Simulation summary

optB86b-vdW gives Al5 Co2 Ta1 in I4/mmm (under 6 GPa pressure) a calculated electronic band gap of 0.00 eV.

HISS predicts that a Cr1 N3 Sr2(001) slab in P-1 (film 12.1 angstroms in thickness) has a calculated electronic band gap of 2.79 eV.

HSE predicts that Fe1 Ga4 Sc2 Sn2 in I4/mmm (biaxial ε∥ = +1.5%, (001) plane) has a calculated electronic band gap of 0.00 eV.

HSE predicts that Au2 Ba1 Cu3 in P6/mmm has a calculated electronic band gap of 0.00 eV.

r²SCAN predicts that Ag1 Ba4 Bi3 O12 in Im-3m has a calculated electronic band gap of 0.00 eV.

HSE predicts that Ca1 O3 Si1 in P21/m has a calculated electronic band gap of 6.59 eV.

r²SCAN predicts that Bi2 O1 Se2 in Cmc21 (fixed Bi2OS2 cell) has a calculated electronic band gap of 1.30 eV.

evGW@r²SCAN gives CsCl-type SrTe a calculated electronic band gap of 1.69 eV. In experiments on SrTe (Fm-3m), the smallest direct gap is 3.6 eV (optical spectroscopy).